Computed values

KTlFeBr5 (C2/c) by r²SCAN+U+rVV10 => average volume per atom 34.1 Å³/atom
BaZn7O8 (P3m1) by DFT-HSE06 => average volume per atom 13.2 Å³/atom
La4PS3 (I4/mmm) by DFT-r2SCAN => average volume per atom 26.1 Å³/atom
HfO2 (C2/m) by LDA+U => average volume per atom 13.9 Å³/atom [expt.: HfO2 (P21/c): volume = 11.53 Å³/atom (diffraction)]
WAl (P4/nmm) by DFT-HSE06 => average volume per atom 15.3 Å³/atom
TlBaZnBr5 (C2/c) by r²SCAN+rVV10 => average volume per atom 37.6 Å³/atom
Ba6Pd2O (C2/c) by DFT-r2SCAN => average volume per atom 45.0 Å³/atom
CdSe (R3m) by r²SCAN+rVV10 => average volume per atom 28.4 Å³/atom [expt.: CdSe (P63mc): volume = 28.05 Å³/atom (diffraction)]
NaCrTe2 (P-3m1) by DFT (LDA) => average volume per atom 24.2 Å³/atom
YAl2Ge (P4/mmm) by DFT-r2SCAN => average volume per atom 19.4 Å³/atom
Mg4SiSn (P4/mmm) by PET-OMAD-S (machine-learned potential) => average volume per atom 23.2 Å³/atom
Ti6InBi (Pm-3) by DFT-PBEsol => average volume per atom 17.7 Å³/atom
Mo3CoPtN (P213) by DFT-r2SCAN => average volume per atom 12.8 Å³/atom
BaCu4O4 (P4/nbm) by DFT-r2SCAN => average volume per atom 14.8 Å³/atom
Sc2S3 (Fddd) by DFT-r2SCAN => average volume per atom 21.4 Å³/atom
1T-TaS2 by optB88-vdW => average volume per atom 19.4 Å³/atom [expt.: TaS2 (Fmm2): volume = 35.06 Å³/atom (diffraction)]
ZrFe2P2 (P-3m1) by DFT-r2SCAN => average volume per atom 14.8 Å³/atom
RbHCl2 (R-3m) by r²SCAN+rVV10 => average volume per atom 33.8 Å³/atom
CsCl-type ScAu by optB86b-vdW => average volume per atom 19.2 Å³/atom [expt.: volume = 19.14 Å³/atom (diffraction)]
K2ThPbSeS3 (Pm) by DFT-PBEsol => average volume per atom 28.6 Å³/atom
Dy2MgSi2 (P4/mbm) by DFT-r2SCAN => average volume per atom 21.6 Å³/atom [expt.: volume = 21.36 Å³/atom (diffraction)]
Y6SiTe5 (C2/m) by r²SCAN+rVV10 => average volume per atom 28.5 Å³/atom
Pd7Al (Fm-3m) by DFT-r2SCAN => average volume per atom 14.7 Å³/atom
Y2Zr2N3 (C2/m) by DFT-r2SCAN => average volume per atom 15.5 Å³/atom